Computed values

r2SCAN+U predicts that Cu4KMgO13V3 (P21/m, monoclinic) has an EFG Vzz (K) of -0.79 ×10²¹ V/m², a η of the EFG at K of 0.52, a modulus of the potassium nuclear quadrupole coupling e²Qq/h of 1.16 MHz, a highest zero-field quadrupole resonance frequency of the K nuclei of 0.605 MHz, an EFG Vzz (Mg) of 1.29 ×10²¹ V/m² and a η of the EFG at Mg of 0.83. r2SCAN+rVV10 gives Cl6TcTl2 (Fm-3m, cubic) a mean Tc spin magnetic moment including the spin polarization it induces of 3 μB. DFT-HSE06 gives O3PPu3 (R-3, rhombohedral) a computed direct gap Eg^dir of 0.42 eV. DFT-r2SCAN predicts that CaF8Mg2Zn (Cmmm, orthorhombic) has a 3d-projected electron count per Zn site in the occupied bands of 10, a DOS-weighted average of E − E_VBM over occupied Zn 3d states of -2.36 eV, a 2p-projected electron count per F site in the occupied bands of 5.8 and a DOS-weighted average of E − E_VBM over occupied F 2p states of -1.99 eV. r2SCAN+rVV10 predicts that W3MoTe6Se2 (P3m1) has a B/G ratio of 1.30, a longitudinal sound velocity vL of 3.13 km/s, a transverse speed of sound of 1.93 km/s, a vm of 2.13 km/s, a TD of 219 K and a minimum lattice thermal conductivity of 0.46 W/mK. DFT-r2SCAN predicts that CNdRh3 (Pm-3m, cubic) has a neodymium 5d density of states at the Fermi energy per eV per neodymium atom of 0.024, a rhodium 4d density of states at the Fermi energy per eV per rhodium atom of 0.16 and a carbon 2p density of states at the Fermi energy per eV per carbon atom of 0.099. DFT-r2SCAN gives LaS6Sc4 (Cmcm, orthorhombic) an ε2^inter(3 eV) of 2.2 and an ε2^inter(5 eV) of 7.9. TM gives Br5ClGaLuRb2 (P1, triclinic) (remark: doubtful) an orientationally averaged effective hole mass (harmonic average) of 0.779 m_e. r2SCAN with HSE06 band edges predicts that antimony-site tellurium (Te_Sb) in half-Heusler RuSbV (at the chemical potential limit most favorable to the defect) has a defect formation energy at the valence band maximum (q = +1) of 0.01 eV and a defect formation energy at the valence band maximum (q = 0) of 1.17 eV. rev-vdW-DF2+SOC gives ScIrCoIn (F-43m) a DOS near EF (about ±0.2 eV) of 0.407 states/eV per atom. DFT-r2SCAN predicts that CoOsRe3 (Cmcm, orthorhombic) has a magnetic moment of 0.00 μ_B/atom. r2SCAN+rVV10 with HSE06 band edges gives a tetragonal NbP(101)/tetragonal ThSiO4(110) Schottky contact (remark: this method failed a lab check: a barrier's change between two metals on one substrate) an n-SBH of 2.14 eV and a p-SBH of 4.66 eV. DFT (LDA) gives Mg2BiO4 (I41/amd) a DOS near EF (about ±0.4 eV) of 0.276 states/eV per atom. r2SCAN+rVV10 predicts that C18H20N2O14S2 (P-1, triclinic) has a ∂Eg/∂p of 62.1 meV/GPa, a computed change in band gap per unit volumetric strain of -1.07 eV, a computed dE_g^dir/d ln V of -1.12 eV and a bulk modulus (K) of 17.3 GPa. DFT-HSE06 predicts that the vacancy–beryllium complex (V_N–Be_Ga) in GaN has a metastable (+2/+1) charge transition level above the VBM of 1.11 eV, a metastable (+2/+1) charge transition level below the CBM of 2.08 eV, a metastable (+1/0) charge transition level above the VBM of 0.89 eV and a metastable (+1/0) charge transition level below the CBM of 2.31 eV. DFT-r2SCAN gives YIr2Al4 (Pnma) a mean Bader atomic volume of yttrium of 14.8 Å3, a mean Bader atomic volume of iridium of 35.4 Å3 and a mean Bader atomic volume of aluminum of 8.5 Å3. r2SCAN+rVV10 predicts that Si3Cl8 (F-43c) has an atomic volume of 27.8 Å³ per atom. HSE06 with spin–orbit coupling gives electrons in AsGe2Hg2P3 (C2, monoclinic) a Seebeck coefficient S at T = 900 K and doping concentration 1e+18 cm⁻³ of -238 uV/K and a Seebeck coefficient S at T = 900 K and doping concentration 1e+19 cm⁻³ of -116 uV/K. DFT-r2SCAN gives CuTi4Zn3 (P4/mmm, tetragonal) an EFG Vzz (Ti) of 1.96 ×10²¹ V/m², a η of the EFG at Ti of 0.30, a modulus of the titanium nuclear quadrupole coupling e²Qq/h of 11.7 MHz, a highest zero-field quadrupole resonance frequency of the Ti nuclei of 2.49 MHz, an EFG Vzz (Cu) of -3.39 ×10²¹ V/m² and a η of the EFG at Cu of 0.00. DFT-r2SCAN gives Ta2Cr3Si (P63/mmc) a bulk resistivity times mean free path along the axis where the product is largest of 27.9 ×10⁻¹⁶ Ω m². DFT-r2SCAN predicts that CdZnS2 (Pmc21) (remark: without LO-TO splitting) has a highest Γ-point phonon frequency of 324 cm-1. DFT-r2SCAN gives B1 AsYb an optical reflectivity R at 450 nm of 28 %, an optical reflectivity R at 550 nm of 29 %, an optical reflectivity R at 633 nm of 29 % and an optical reflectivity R at 650 nm of 30 %. DFT-PBEsol predicts that Cd2ICl5 (C2) has an average electron effective mass of 1.11 m_e. r2SCAN+rVV10 gives Cl6Hg3Se2Zr (P21/c, monoclinic) a √⟨u_a²⟩ of Se at 298 K of 0.150 Å, a root-mean-square displacement of selenium atoms along b at 298 K of 0.144 Å, a √⟨u_c²⟩ of Se at 298 K of 0.145 Å, a √⟨u_a²⟩ of Cl at 298 K of 0.166 Å, a root-mean-square displacement of chlorine atoms along b at 298 K of 0.177 Å and a √⟨u_c²⟩ of Cl at 298 K of 0.166 Å. PET-OMAD-S+D3(BJ) (machine-learned potential) predicts that LuNaS2 (I41/amd, tetragonal) has an atomic volume of 19.9 Å³ per atom. As measured, LuNaS2 (R-3m) has a volume of 21.49 Å³/atom (293 K, diffraction). DFT-r2SCAN gives the (110) B2 BeRh surface (outermost layer BeRh, subsurface BeRh) a surface energy of 2.43 J m⁻². optB86b-vdW gives NbWO2Cl4 (Cm) a magnetic moment of 0.00 μ_B/atom. HSE06 with spin–orbit coupling predicts that CdMgP4Sn2 (I-4, tetragonal) has a ni(900 K) of 5.9e+14 per cm³. DFT-HSE06 gives migration of the sulfur interstitial in InP (neutral charge state) an Em (3D) of 0.97 eV. DFT-r2SCAN predicts that Cu3La2Pd2 (C2/m, monoclinic) has an average La Bader charge of 1.51 e, an average Pd Bader charge of -0.97 e and an average Cu Bader charge of -0.36 e. DFT-HSE06 predicts that rhombohedral LaMnO3 has a computed single-spin-channel band gap of 5.25 eV. DFT-r2SCAN predicts that CrMn2O8W (Amm2, orthorhombic) (superlattice with a 1 + 1 repeat) (remark: doubtful) has an orientationally averaged effective hole mass (harmonic average) of 1.772 m_e.